Simulation summary

Q: What does r²SCAN give for SmCo2P2 (space group I4/mmm, no. 139)?
A: The unscreened Drude plasma frequency ħω_p is 3.53 eV, the unscreened plasma energy (minimum over polarisation directions) is 3.23 eV, the lowest plasmon energy is 18.73 eV, the solar absorptivity of the opaque material is 49 %, the daylight transmittance of a 10 nm film is 27 % and the width of the hyperbolic region is 0.00 eV.

Q: What does r²SCAN give for Zr9Nb4O3 (space group P63/mmc, no. 194)?
A: The oxygen electric field gradient (Vzz) is 1.11 ×10²¹ V/m², the asymmetry parameter η of the O EFG tensor is 0.10, the abs(CQ) for O is 0.688 MHz and the highest-frequency O NQR line is 0.206 MHz.

Q: What does r²SCAN give for Hf3Au4 (space group I4/mmm)?
A: The number of interstitial electrons per formula unit is 0.10.

Task: estimate the r²SCAN result for Ca2PdZn3 (space group R-3m, no. 166).
Answer: unscreened Drude plasma frequency ħω_p 5.91 eV, unscreened plasma energy (minimum over polarisation directions) 5.45 eV, lowest plasmon energy 11.08 eV, plasmonic figure of merit −ε′/ε″ at 633 nm 1.3, solar absorptivity of the opaque material 25 % and daylight transmittance of a 10 nm film 39 %

Q: What does r2SCAN+U give for Na3Ni2OsO6 (space group C2/m, no. 12)?
A: The electron DOS effective mass is 2.5 mₑ, the effective density of states at the conduction band edge at room temperature is 1e+20 per cm³, the energy offset of the next same-spin conduction band is 0.53 eV, the effective mass of a hole (m*h) is 6.4 mₑ, the valence band DOS mass is 11 mₑ and the effective density of states for holes at room temperature is 9.2e+20 per cm³.

Q: What does r2SCAN+SOC give for Nb on the Ti site in TiNi2ZnAl4 (space group I4/mmm, no. 139) (substituted fraction x = 1/4) (remark: doubtful: it includes the strain energy of another functional's geometry)?
A: The ΔE_sub is -0.14 eV.

Q: What does HSE give for SrCa3Pd4Cu2Ge6 (space group Cm, no. 8)?
A: The density of electronic states g(E) within roughly 0.4 eV on either side of the Fermi level is 0.392 states/eV per atom and the enthalpy of mixing ΔH_mix from the Amm2 end members Ca2Pd2CuGe3 and Sr2Pd2CuGe3 is -0.246 meV atom⁻¹.

Task: estimate the r2SCAN with HSE06 band edges result for Li on the Ca site in double perovskite Ba2CaTeO6 (in the growth limit that most favours this defect) (remark: further charges may be stable).
Answer: E_form at the VBM (q = +1) 1.17 eV, E_form at the VBM (q = 0) 0.95 eV and E_form at the VBM (q = -1) 1.76 eV

Task: estimate the r²SCAN result for CrNi9Si2 (space group P4/mmm).
Answer: interband ε2 at 0.5 eV 65, interband ε2 at 0.75 eV 58, interband ε2 at 1 eV 64, interband ε2 at 1.25 eV 52, interband ε2 at 1.5 eV 50 and interband ε2 at 2 eV 28

Task: estimate the r²SCAN result for Ba2BiTeO6 (space group Fm-3m).
Answer: Ba 5p electron count per atom (filled states) 5.9, centre of gravity of the occupied Ba 5p states with respect to the Fermi energy -13.93 eV, Bi 6s electron count per atom (filled states) 1.7, centre of gravity of the occupied Bi 6s states with respect to the Fermi energy -9.68 eV, Bi 6p electron count per atom (filled states) 1.3 and centre of gravity of the occupied Bi 6p states with respect to the Fermi energy -5.74 eV

Task: estimate the HSEsol result for Cu2Ga2W3MoO16 (space group P1, no. 1).
Answer: atomic volume 10.6 Å^3/atom

Task: estimate the r2SCAN+rVV10 result for Ti3Al (10-10) grown on monoclinic ZrO2 (110).
Answer: shortest distance across the interface 2.00 Å and interfacial dipole 0.650 eV

Task: estimate the vdW-DF result for In on the Sn site in CaSnF6 (space group Fm-3m, no. 225) (substituted fraction x = 1/4).
Answer: total spin moment per cell 1 Bohr magnetons and maximum local spin moment 0.134 Bohr magnetons

Q: What does r²SCAN give for the (12-32) surface of Sc3GaO6 (space group R-3)?
A: The surface energy per unit area is 1.57 J m-2.

Task: estimate the r²SCAN result for LaPd2Ag (space group Pmmn, no. 59).
Answer: interband ε2 at 0.5 eV 44, interband ε2 at 0.75 eV 33, interband ε2 at 1 eV 26, interband ε2 at 1.25 eV 20, interband ε2 at 1.5 eV 16 and interband ε2 at 2 eV 13

Q: What does r2SCAN+rVV10 with HSE06 band edges give for P on the N site in PtN2S2 (space group C2/m, no. 12) (in equilibrium with the competing phases the host would decompose into)?
A: The energy of defect formation with the Fermi level at the gap centre is 3.15 eV.

Q: What does r²SCAN give for LaPuZn2Sb2O2 (space group P4mm, no. 99)?
A: The cohesive energy of the solid is 4.41 eV atom⁻¹, the density ρ is 7.81 g/cm³ and the ΔEf with SOC is -1.802 eV atom⁻¹.

Task: estimate the r2SCAN+rVV10 result for Fr2RbAmCl6 (space group Fm-3m, no. 225).
Answer: chlorine electric field gradient (Vzz) 1.69 ×10²¹ V/m², asymmetry parameter η of the Cl EFG tensor 0.30, abs(CQ) for Cl 3.34 MHz and highest-frequency Cl NQR line 1.70 MHz

Q: What does r2SCAN+rVV10 give for Sr4OCl6 (strontium oxychloride) (space group P63mc, no. 186)?
A: The avg. Bader charge (Sr) is 1.62 e, the avg. Bader charge (O) is -1.48 e and the avg. Bader charge (Cl) is -0.83 e.

Q: What does r2SCAN+U give for V7O13 (space group P1)?
A: The bulk modulus B0 is 197 GPa.

Q: What does r²SCAN give for Ca5LaZn6 (space group Cmmm, no. 65)?
A: The L* is 82, the colour parameter a* is -4, the yellowness (b*) is 5 and the chroma (C*ab) is 6.

Task: estimate the r²SCAN result for Sc8SiSe4S3 (space group R-3m, no. 166).
Answer: average Bader volume per Sc atom 11.2 Å^3, average Bader volume per Si atom 28.6 Å^3, average Bader volume per Se atom 29.0 Å^3 and average Bader volume per S atom 25.4 Å^3

Task: estimate the rVV10 result for Si substituting for Se (site 1 of 2) in TaSe2 (space group Cm) (1 in 24).
Answer: density of electronic states g(E) within roughly 0.4 eV on either side of the Fermi level 0.542 states/eV per atom

Task: estimate the r²SCAN result for YbAg3Al2 (space group Cmmm).
Answer: plasma frequency ωp 4.72 eV, root-mean-square Fermi velocity 5.70 ×10⁵ m/s, ρ0 × λ 13.7 ×10⁻¹⁶ Ω m², minimum plasma energy ħω_p 4.38 eV, max. plasma freq. 4.96 eV and figure of merit ρλ along the optimal transport axis 12.6 ×10⁻¹⁶ Ω m²

Q: What does HSE give for BaDy2Te4 (space group Pnma, no. 62) (remark: 4f levels left out)?
A: The theoretical band gap Eg is 1.34 eV.

Task: estimate the r²SCAN result for rhombohedral samarium iron nitride.
Answer: nitrogen electric field gradient (Vzz) -2.12 ×10²¹ V/m², asymmetry parameter η of the N EFG tensor 0.04, abs(CQ) for N 1.05 MHz and highest-frequency N NQR line 0.794 MHz

Task: estimate the r²SCAN result for the 121Sb Mössbauer spectrum of NaYCu2Sb2 (space group P-3m1).
Answer: isomer shift (IS) at the Sb site relative to InSb 1.88 mm/s, quadrupole coupling eQV_zz at the Sb site 2.96 mm/s, antimony electric field gradient (Vzz) -6.74 ×10²¹ V/m² and asymmetry parameter η of the Sb EFG tensor 0.00

As measured, CuB2O4 (I-42d) has a volume of 8.90 Å³/atom (diffraction).
Task: estimate the r²SCAN result for CuB2O4 (copper metaborate) (space group C2/c, no. 15) (remark: not the ground state).
Answer: atomic volume 8.0 Å^3/atom

Task: estimate the r2SCAN+rVV10 result for BaNiBiAs (space group P4/nmm, no. 129).
Answer: plasma frequency ωp 4.62 eV, root-mean-square Fermi velocity 5.22 ×10⁵ m/s, ρ0 × λ 14.5 ×10⁻¹⁶ Ω m², minimum plasma energy ħω_p 1.11 eV, max. plasma freq. 5.61 eV and figure of merit ρλ along the optimal transport axis 10.1 ×10⁻¹⁶ Ω m²

Q: What does r2SCAN shifted to the HSE06 gap give for CuPO4 (space group I-4, no. 82)?
A: The refractive index at 589 nm (E ⊥ c) is 3.48 and the nc(589 nm) is 2.95.

Task: estimate the r²SCAN result for MoNi3 (space group Pmmn, no. 59).
Answer: superconducting transition temperature for μ* = 0.10 0.20 K and superconducting transition temperature for μ* = 0.16 0.00 K

Task: estimate the BEEF-vdW result for Sc4CdCu2Zn (space group R-3m, no. 166) ((0001) in-plane biaxial strain of +0.75%).
Answer: density of electronic states g(E) within roughly 0.2 eV on either side of the Fermi level 0.962 states/eV per atom